Calculated properties

With r2SCAN+rVV10 with HSE06 band edges, we obtain for a Br dopant on a S site (Br_S) in AuPS4 (P-1) (site 2i at 0.33 0.97 0.83, in the growth that favours it most) a charge-state +1 formation energy (EF at the VB maximum) of 0.72 eV, a charge-state 0 formation energy (EF at the VB maximum) of 1.51 eV and a charge-state -1 formation energy (EF at the VB maximum) of 2.97 eV.

With DFT (PBEsol), we obtain for LiMg6B2 (P3m1) a bulk modulus of 49 GPa.

With DFT-LDA, we obtain for 2H-MoTe2 (P63/mmc) a calculated smallest direct gap of 0.997 eV. Experimentally, it has a smallest direct gap of 1.03 eV (room-temperature photoluminescence).

Calculations on α-BeH2 (Ibam) (at 300 K) with r2SCAN meta-GGA yield a lattice thermal conductivity (κl) along [100] of 11 W/mK, a b-axis lattice thermal conductivity of 16 W/mK and a lattice thermal conductivity along the c axis of 18 W/mK.

Calculations on Sc2Ni6C (P4/mmm) with r2SCAN meta-GGA yield an ε2^inter(0.5 eV) of 21, an ε2^inter(0.75 eV) of 23, an ε2^inter(1 eV) of 32, an ε2^inter(1.25 eV) of 37, an ε2^inter(1.5 eV) of 37 and an ε2^inter(2 eV) of 23.

Calculations on ordered In0.5Ga0.5Te (P3m1) (+2.4% biaxial strain in the (0001) plane, other dimensions held) with PET-OMat-S+D3(BJ) (machine-learned potential) yield a lowest Γ-point phonon frequency excluding acoustic modes (imaginary reported as negative) of 17.67 cm^-1.

With r2SCAN meta-GGA, we obtain for TaZn5 (Cmmm) an ε2^inter(3 eV) of 18 and an ε2^inter(5 eV) of 14.

Calculations on Pm-3m NiAl(111) on I-43d Bi4Ge3O12(110) with r2SCAN+rVV10 with HSE06 band edges (remark: this method failed a lab check: a barrier's change between two metals on one substrate) yield a Schottky barrier Φp of 3.10 eV.

Calculations on Sr3LaFe2Ta2O12 (P1) with r2SCAN+U yield a modulus of rigidity (G) of 71.3 GPa, a Young's modulus of elasticity of 186 GPa, a Poisson's ratio ν of 0.31, a density ρ of 6.95 g/cm³, an incompressibility K of 161 GPa and an A^U of 0.16.

With HSE06 hybrid DFT, we obtain for B on Ga's site next to Si on As's site in zinc-blende GaAs (F-43m) (remark: B_Ga–Si_As(-1) can rearrange into a lower defect) a binding energy (Fermi level at the valence band maximum, isolated defects minus complex) of 0.28 eV, a binding energy (Fermi level in the middle of the gap, isolated defects minus complex) of 0.28 eV, a binding energy (Fermi level at the conduction band minimum, isolated defects minus complex) of 0.28 eV and a binding energy (neutral pair from neutral constituents, isolated defects minus complex) of 0.28 eV.

Calculations on D019 WIr3 (P63/mmc) with PBEsol with spin–orbit coupling yield a room-temperature resistivity of 20.0 micro-ohm cm.

Calculations on holes in AlPSe2S2 (P222) with HSE06 with spin–orbit coupling yield a maximum power factor divided by relaxation time at 300 K of 5.2 ×10¹⁰ W/(m K² s), a maximum power factor divided by relaxation time at 600 K of 11 ×10¹⁰ W/(m K² s) and a maximum power factor divided by relaxation time at 900 K of 14 ×10¹⁰ W/(m K² s).

With r2SCAN+rVV10, we obtain for Co2AgSn4 (R-3m) an atomic volume of 19.3 Å3/atom.

Calculations on Ba5Al3F19 (I4/m) with r2SCAN meta-GGA yield an enthalpy of formation of -4.10 eV/atom.

With DFT (PBEsol), we obtain for RuTi2O6 (P312) an atomic volume of 10.2 Å3/atom.

With r2SCAN meta-GGA, we obtain for SrLa3Mg4 (I4/mmm) an atomic volume of 32.7 Å3/atom.